DFT results

NaCeMo2O8 (I-4); r2SCAN meta-GGA; computed smallest direct band-gap energy Eg,dir 0.68 eV
NaLiTa2O6 (R3), no spin; r2SCAN meta-GGA; computed smallest direct band-gap energy Eg,dir 5.16 eV
LiMn(TeO3)2 (P2_1/c); DFT (PBE); computed smallest direct band-gap energy Eg,dir 1.74 eV
KLuS2 (R-3m); HSE06 hybrid DFT; computed smallest direct band-gap energy Eg,dir 4.25 eV
CsK5O2I2 (P4/mmm); r²SCAN+rVV10; computed smallest direct band-gap energy Eg,dir 0.67 eV
RbSnBr3 (R3c); HSE06 hybrid DFT; computed smallest direct band-gap energy Eg,dir 2.73 eV
CsBa2AsH2 (P-3m1); HSE06 hybrid DFT; computed smallest direct band-gap energy Eg,dir 1.85 eV
Li4ICl3 (I-42m); r²SCANh; computed smallest direct band-gap energy Eg,dir 6.07 eV; mass per unit volume 2.34 g/cc; E_hull (compound itself excluded from the hull) 24 meV/atom
YInTeSe (R3m); r²SCAN+rVV10; computed smallest direct band-gap energy Eg,dir 1.38 eV
Cs2GeI4 (Fmm2); HSE06 hybrid DFT; computed smallest direct band-gap energy Eg,dir 1.41 eV
RhSbAs (P2_1/c); HSE06 hybrid DFT; computed smallest direct band-gap energy Eg,dir 0.75 eV; bandgap calculated with spin–orbit coupling (SOC) 0.60 eV; vs experiment: band gap 0.4 eV (ceramic, 300 to 500 K, thermal gap, approximate, resistivity vs temperature)
Sr2Sb2O2Se3 (C2/c); HSE06 hybrid DFT; computed smallest direct band-gap energy Eg,dir 2.10 eV; vs experiment: Sr2Sb2O2Se3 (P21/c): optical gap 1.72 eV (at an unstated temperature, by diffuse reflectance, on a powder)
Cs2LiCeBr6 (Fm-3m); r²SCAN+U; computed smallest direct band-gap energy Eg,dir 2.12 eV
LiMoO3F (P21/m); HSE06 hybrid DFT; computed smallest direct band-gap energy Eg,dir 4.90 eV; mass per unit volume 3.99 g/cc; E_hull (compound itself excluded from the hull) 39 meV/atom
NdNbO4 (C2/c); HSE06 hybrid DFT (remark: 4f levels left out); computed smallest direct band-gap energy Eg,dir 5.35 eV
WTe2 (R-3m); HSE06 hybrid DFT; computed smallest direct band-gap energy Eg,dir 1.41 eV